Calculated properties

r2SCAN+U gives NaBe2CrO4 (R-3m) a ρ of 3.80 g cm⁻³.
r2SCAN predicts that Be2OsHf (P4/mmm, no. 123) has a ρ of 12.54 g cm⁻³, an energy of cohesion of 5.72 eV atom⁻¹ and a DOS at the Fermi level of 0.441 per eV per atom.
evGW0 from PBE gives Al2B2P2O11 (C2, no. 5) a smallest direct gap from eigenvalue self-consistent GW0 of 9.82 eV.
r2SCAN predicts that TaV2C2P (P63/mmc) has a rigidity modulus of 176 GPa and a Young's modulus E of 427 GPa.
PBEsol gives NbTaLi2O6 (C2/m, no. 12) (+1.2% uniaxial strain along [100]) a computed Eg (direct) of 3.746 eV.
PBEsol predicts that γ-MoC has an intrinsic resistivity at 300 K of 7.6 micro-ohm cm. In the lab, MoC (hexagonal) shows a resistivity of 50 μΩ cm.
HSE06 predicts that Hg5K2Cl12 (F-43m, no. 216) has a computed minimum direct band gap of 2.54 eV and a computed band gap with SOC of 2.45 eV.
vdW-DF-C09 gives Ga2Y (P6/mmm, no. 191) (at 1 GPa) an atomic volume of 20.1 Å³ per atom. In the lab, Ga2Y (P6/mmm) at ambient pressure shows a volume of 21.10 Å³/atom (diffraction).
PBE gives AlVTiB6 (R3m, no. 160) a ρ of 4.27 g cm⁻³, a ΔE vs. competing phases of 0 meV per atom, an energy of cohesion of 6.35 eV atom⁻¹ and a DOS at the Fermi level of 0.11 per eV per atom.
r2SCAN gives Ga2Pd3La (P6mm, no. 183) an atomic volume of 18.4 Å³ per atom.
PBE predicts that Hf2SiSn (P2_1/m, no. 11) has an electronic density of states near the Fermi level (within about 0.2 eV) of 0.384 states/eV per atom.
r2SCAN+rVV10 predicts that Cd2P2Se6 (R-3, no. 148) has a ρ of 5.09 g cm⁻³, a ΔE vs. competing phases of -88 meV per atom and an energy of cohesion of 3.01 eV atom⁻¹. Experimentally, it has a density of 5.03 g/cm³ (rhombohedral, experimental density).